Formula  Symmetry  Case  Method  Remark  Result  expt.
W4Ir4B  C2/m  -  GGA-PBE  -  volume 14 Å3/atom  -
Ca2OsSi2  Immm  -  r²SCAN  -  net spin moment 0.0 μ_B/atom  -
La2AlO3N  I4mm  -  HSE06  -  calculated direct gap Eg^dir 2.20 eV  -
ZnInI4Br  R3  -  r2SCAN+U+rVV10  -  density 3.93 g/cm³  -
TaZrC2  P-6m2  -  WC  -  electronic density of states near the Fermi level (within about 0.2 eV) 0.703 states/eV per atom; mean Fermi speed 3.167 10⁵ m/s  -
Rb3Sb2Br9  P-3m1  -  r2SCAN+rVV10, calibrated  -  antimony-121 chemical isomer shift -8.70 mm/s  -
3R-niobium disulfide  -  atomically thin sheet, 2-layer  rev-vdW-DF2  -  energy of cleavage 0.4 J/m^2  -
ScGeSbTe4  -  atomically thin sheet  GGA-PBEsol  doubtful  ionisation energy 4.8 eV  -
magnesium-doped Cu2O with a dopant concentration of 10^20.63 cm⁻³, annealed at 775 °C after growth at 1100 °C, an anion share of 0.53 and a hydrogen partial pressure of 10^−2 bar  -  -  Ours   (r2SCAN)  hydrogen from H2 or its compound with the anion, whichever gives it the lower chemical potential  acceptor energy level 0.145 eV  -
NbOI2  C2  -  r2SCAN+rVV10  -  volume 27 Å3/atom  -
beryllium hydride  I-43m  -  r²SCAN  -  volume 10 Å3/atom  BeH2 (Ibam): volume 8.09 Å³/atom (diffraction)
TbNiSi2(131) surface  Cmcm  spin polarization neglected  r²SCAN  -  E_surf 1.5 J/m^2  -
Tc3S2Br5  R3  -  r2SCAN+rVV10  -  volume 29 Å3/atom  -
rock-salt titanium nitride  -  +2.4% strain applied along the [111] axis  MEAM (force field)  -  softest optical mode frequency at q = 0 (negative if unstable) 533.3 cm^-1  -
AlB2-type hafnium diboride  -  -  r²SCAN  -  volume 10 Å3/atom  volume 9.90 Å³/atom (diffraction)
PaSc  I41/amd  spin polarization neglected  r²SCAN  -  bulk modulus 70 GPa  -
Ta6SnGe  Pm-3  spin polarization neglected  r²SCAN  -  volume 18 Å3/atom  -
YCr2Ga  Fm-3m  -  r2SCAN+rVV10, averaged at 300 K  -  direction-averaged hole mass 0.78 mₑ  -
palladium ditelluride  P-3m1  -1.2% equibiaxial strain in (0001)  RPBE  -  volume 26 Å3/atom  unstrained PdTe2 (P-3m1): volume 23.90 Å³/atom (113 K, diffraction)
tsumgallite (gallium oxyhydroxide)  -  -  r²SCAN  -  smallest principal value of the conduction-band effective mass tensor 0.32 mₑ; electron effective mass in the heaviest direction 0.38 mₑ; DOS effective mass of electrons mde 0.34 mₑ; energy separation to the next conduction band at the CBM 1.56 eV; minimum energy separation to the next conduction band for states near the CBM 1.19 eV; lowest hole effective mass in any crystal direction 0.67 mₑ  -
cubic lanthanum dihydride  -  +3% equibiaxial strain in (001)  SevenNet-0 (machine-learned potential)  -  softest optical mode frequency at q = 0 (negative if unstable) 569.6 cm^-1  -
barium copper sulfur fluoride  P4/nmm  -  LDA  -  calculated Eg 1.4 eV  band gap 3.2 eV (P4/nmm, 298 K, bulk, undoped)
Li4MnRh6P6  Im-3m  -  a learned potential, at 300 K with vibrations, on a structure that the potential relaxed and DFT didn't  -  finite-temperature volume V at 300 K (MLIP, vibrations included) 13.45 Å3/atom  -
AsSeI  Pmn21  -  r²SCAN  -  density 4.78 g/cm³; ΔE vs. competing phases 59 meV atom⁻¹; energy of cohesion 2.34 eV atom⁻¹  -